Computed values

Formula	Space group	Case	Functional	Remark	Result	observed
CoCuSb	P4/nmm	-	DFT (r2SCAN)	-	mean spins with what they induce (Co) 1.39 μB	-
K2CaCdAs2	P-4m2	-	r2SCAN+rVV10	-	field gradient Vzz (K) -0.39 ×10²¹ V/m²; field gradient's asymmetry (K) 0.60; quadrupole coupling size (K) 0.570 MHz; highest NQR line (K) 0.302 MHz; field gradient Vzz (Ca) 0.52 ×10²¹ V/m²; field gradient's asymmetry (Ca) 0.00	-
K<sub>2</sub>TeO<sub>3</sub>	P-3	hydrogen interstitial (H<sub>i</sub>)	r2SCAN with HSE06 band edges	-	zero phonon line (hole capture at charge 0) 2.40 eV; relaxation energy (hole capture at charge 0) 1.49 eV; mean phonon energy (hole capture at charge 0) 54 meV; classical barrier to nonradiative capture (hole capture at charge 0) 0.14 eV; emission peak if radiative (hole capture at charge 0) 0.91 eV; emission width at 300 K (hole capture at charge 0) 0.76 eV	-
HgCd<sub>2</sub>F<sub>6</sub>	P4<sub>2</sub>/mnm	-	DFT (r2SCAN)	-	mean Bader basin volume (Hg) 18.7 Å³; mean Bader basin volume (Cd) 14.7 Å³; mean Bader basin volume (F) 15.6 Å³	-
Gd<sub>5</sub>Sn<sub>3</sub>O	I4/mcm	-	DFT (r2SCAN)	-	states at the Fermi level per eV per atom of its element (Gd 5d) 0.50; states at the Fermi level per eV per atom of its element (Gd 4f) 0.002; states at the Fermi level per eV per atom of its element (Sn 5s) 0.007; states at the Fermi level per eV per atom of its element (Sn 5p) 0.077; states at the Fermi level per eV per atom of its element (O 2p) 0.026	-
MgZnO<sub>2</sub>	I4<sub>1</sub>/amd	-0.75% biaxial strain in the (001) plane	hybrid DFT (HSE06)	-	calculated band gap 3.67 eV	Mg0.5Zn0.5O (alloy): band gap = 4.5 eV (film, metastable solid solution)
omega-Ti	-	-0.75% uniaxial strain along [0001]	optB88-vdW	-	volume 16.7 Å³/atom	unstrained Ti (P63/mmc): volume = 17.64 Å³/atom (diffraction)
P4/mmm FePt(001) on P-4m2 Ga2AsP(001) [zincblende (100)]	-	-	r2SCAN+rVV10	this method failed a lab check: work of separation	work of separation 2.48 J/m²	-